Crystal, Space group, Case, experimental value, Theory, Result
BiO₂ (bismuth dioxide), No. 15, -0.8% uniaxial deformation along [100], "BiO2 (C2/c): a = 12.367, b = 5.118, c = 5.567 Å (powder diffraction, on the paper's own axes)", r2SCAN meta-GGA, a-axis length 12.32 Å; cell parameter along the b axis 5.176 Å; length of lattice vector c 5.614 Å; calculated density 9.373 g cm⁻³; average nearest-neighbor distance 2.106 Å; shortest Bi–neighbor distance in the first coordination shell 2.080 Å
In4Ga2Se5S, P3m1, at 4 GPa, -, HSE06+D3, a-axis length 3.814 Å; length of lattice vector c 23.52 Å; calculated density 5.750 g cm⁻³; average nearest-neighbor distance 2.524 Å; shortest In–neighbor distance in the first coordination shell 2.486 Å; distance from indium to the furthest atom in its first coordination sphere 2.727 Å
BaScP₂O₈, No. 164, -, -, DFT (PBEsol), a-axis length 5.267 Å; length of lattice vector c 7.375 Å; calculated density 3.489 g cm⁻³; average nearest-neighbor distance 1.692 Å
UNI, P4/nmm, -, "a = 3.99, c = 9.2 Å", rVV10, a-axis length 3.947 Å; length of lattice vector c 9.427 Å; calculated density 8.570 g cm⁻³; average nearest-neighbor distance 2.669 Å; average spacing between neighboring layers 9.427 Å
3C-silicon carbide, No. 216, -, "a = 4.359 Å (3C, 300 K), density = 3.22 g/cm³ (3C, 300 K)", r2SCAN meta-GGA, a-axis length 4.356 Å; calculated density 3.221 g cm⁻³; average nearest-neighbor distance 1.886 Å; mean separation ⟨d⟩ between carbon and its 4 closest neighbors 1.886 Å
Zr2Rh2In, P4/mbm, -, -, r2SCAN meta-GGA, a-axis length 7.514 Å; length of lattice vector c 3.309 Å; calculated density 8.943 g cm⁻³; average nearest-neighbor distance 2.750 Å; shortest interatomic distance d_min 2.703 Å
scheelite-type lithium lutetium fluoride, -, -, "a = 5.13, c = 10.55 Å", r2SCAN meta-GGA, a-axis length 5.121 Å; length of lattice vector c 10.541 Å
half-Heusler TiNiSi, -, -, -, DFT (PBEsol), a-axis length 5.515 Å; calculated density 5.331 g cm⁻³; average nearest-neighbor distance 2.388 Å; mean separation ⟨d⟩ between titanium and its 4 closest neighbors 2.388 Å
SnTe (tin telluride), No. 221, -, "SnTe (cubic, Fm-3m): density = 6.45 g/cm³", r2SCAN meta-GGA, a-axis length 3.882 Å; calculated density 6.991 g cm⁻³; average nearest-neighbor distance 3.362 Å
Ba₂IrPtIn₄, No. 38, -, -, r2SCAN meta-GGA, a-axis length 8.105 Å; cell parameter along the b axis 4.515 Å; calculated density 8.730 g cm⁻³; average nearest-neighbor distance 2.894 Å
Bi₂Sb₂Ga₂Te₉, No. 12, -, -, rev-vdW-DF2, a-axis length 20.25 Å; cell parameter along the b axis 4.244 Å; length of lattice vector c 13.79 Å; calculated density 6.810 g cm⁻³; average nearest-neighbor distance 2.925 Å; lattice angle β of the conventional cell 126.7 degrees
NdBr3, Cmcm, -, "a = 4.109, b = 12.66, c = 9.165 Å (powder X-ray diffraction, on the paper's own axes), density = 5.3 g/cm³", rVV10, a-axis length 4.173 Å; cell parameter along the b axis 12.59 Å; length of lattice vector c 9.178 Å; calculated density 5.291 g cm⁻³; average nearest-neighbor distance 2.993 Å; average spacing between neighboring layers 6.293 Å
KSb5S8, Pc, -, -, rev-vdW-DF2, a-axis length 8.257 Å; cell parameter along the b axis 19.442 Å; length of lattice vector c 12.026 Å; β angle 131.65 degrees
Ca2AlTaO6, P21/c, -, -, HSEsol, a-axis length 5.320 Å; cell parameter along the b axis 5.386 Å; length of lattice vector c 9.227 Å; β angle 125.06 degrees
HfSiO4, I41/amd, -, "a = 6.572, c = 5.963 Å (hafnon (zircon type), synthetic), density = 7 g/cm³ (hafnon, zircon type)", HSE06 hybrid DFT, a-axis length 6.560 Å; length of lattice vector c 5.946 Å; calculated density 7.024 g cm⁻³; average nearest-neighbor distance 1.703 Å; mean separation ⟨d⟩ between silicon and its 4 closest neighbors 1.621 Å
Hf₄CoP, No. 124, -2.25% uniaxial deformation along [001], -, r2SCAN meta-GGA, a-axis length 6.327 Å; length of lattice vector c 5.248 Å; calculated density 12.71 g cm⁻³; average nearest-neighbor distance 2.652 Å; shortest Hf–neighbor distance in the first coordination shell 2.666 Å; distance from hafnium to the furthest atom in its first coordination sphere 3.415 Å
D022 titanium trialuminide, -, -, a = 3.849 Å (tetragonal), MS2, a-axis length 3.823 Å; length of lattice vector c 8.577 Å
Cs₂NaZnF₆, No. 225, "biaxial ε_∥ = +0.5%, (111) plane", -, r2SCAN meta-GGA, a-axis length 8.719 Å; calculated density 4.692 g cm⁻³; average nearest-neighbor distance 2.232 Å; shortest F–neighbor distance in the first coordination shell 1.968 Å; distance from fluorine to the furthest atom in its first coordination sphere 1.968 Å; out-of-plane strain normal to (111) -0.355 %
Hf₆NO, No. 148, -, -, r2SCAN meta-GGA, a-axis length 5.560 Å; length of lattice vector c 15.46 Å; calculated density 13.25 g cm⁻³; average nearest-neighbor distance 2.225 Å; shortest O–neighbor distance in the first coordination shell 2.255 Å; distance from oxygen to the furthest atom in its first coordination sphere 2.255 Å
Be3Mn4Si3O12S, P-43n, -, a = 8.294 Å (helvine), HSEsol, a-axis length 8.221 Å
Sm4GaSbS9, Aea2, -, "a = 13.64, b = 13.983, c = 14.166 Å (293 K, diffraction, on the paper's own axes)", r²SCAN+D3, a-axis length 13.632 Å; cell parameter along the b axis 13.993 Å; length of lattice vector c 14.211 Å
NaCaClBr₂, No. 63, -, -, HSE06 hybrid DFT, a-axis length 4.175 Å; cell parameter along the b axis 13.56 Å; length of lattice vector c 10.06 Å
MgBeGe₂P₄, No. 82, -, -, DFT (PBEsol), a-axis length 5.405 Å; length of lattice vector c 10.70 Å; calculated density 3.214 g cm⁻³; average nearest-neighbor distance 2.267 Å; mean separation ⟨d⟩ between phosphorus and its 4 closest neighbors 2.336 Å
Sc₃Cu₄, No. 139, "biaxial ε_∥ = -1.6%, (001) plane", -, r2SCAN meta-GGA, a-axis length 3.240 Å; length of lattice vector c 21.41 Å; calculated density 5.750 g cm⁻³; average nearest-neighbor distance 2.656 Å; shortest Sc–neighbor distance in the first coordination shell 2.715 Å; distance from scandium to the furthest atom in its first coordination sphere 2.749 Å
Mo₇RuN₈, No. 156, -, -, r2SCAN meta-GGA, a-axis length 5.733 Å; length of lattice vector c 5.642 Å
Ca₃ZrPd₄, No. 123, -, -, r2SCAN meta-GGA, a-axis length 3.433 Å; length of lattice vector c 14.27 Å
AlB2-type hafnium diboride, No. 191, "Zr dopant on a Hf site, site fraction 1/8", -, r2SCAN meta-GGA, a-axis length 3.140 Å; length of lattice vector c 3.489 Å; average distance from the impurity site to the 12 nearest atoms 2.524 Å; relative change in volume per atom 0.516 %
Sr4AsSbBr2, P2/m, -, -, r2SCAN meta-GGA, a-axis length 7.903 Å; cell parameter along the b axis 4.672 Å; length of lattice vector c 8.114 Å; calculated density 4.172 g cm⁻³; average nearest-neighbor distance 3.188 Å; lattice angle β of the conventional cell 110.1 degrees
Mn4RhPdNi2, Cmmm, at 10 GPa, -, DFT (PBEsol), a-axis length 5.044 Å; cell parameter along the b axis 9.954 Å; length of lattice vector c 3.542 Å; calculated density 10.21 g cm⁻³; average nearest-neighbor distance 2.390 Å; average distance from the Rh site to its 12 nearest neighbors 2.525 Å
pyrite-type zinc peroxide, -, "Cu dopant on a Zn site, site fraction 1/16", -, r2SCAN meta-GGA, a-axis length 4.870 Å; average distance from the impurity site to the 6 nearest atoms 2.088 Å; relative change in volume per atom -0.166 %
Ta4V6GeSi, P-3m1, +1% biaxial strain in the (0001) plane, -, r2SCAN meta-GGA, a-axis length 4.996 Å; length of lattice vector c 8.296 Å; calculated density 10.47 g cm⁻³; average nearest-neighbor distance 2.607 Å; shortest V–neighbor distance in the first coordination shell 2.415 Å; distance from vanadium to the furthest atom in its first coordination sphere 2.581 Å
Hf₅Ga₂C₃, No. 166, "biaxial ε_∥ = -1.6%, (101̄0) plane", -, r2SCAN meta-GGA, a-axis length 3.288 Å; length of lattice vector c 48.84 Å; calculated density 11.78 g cm⁻³; average nearest-neighbor distance 2.367 Å; shortest Hf–neighbor distance in the first coordination shell 2.210 Å; distance from hafnium to the furthest atom in its first coordination sphere 2.350 Å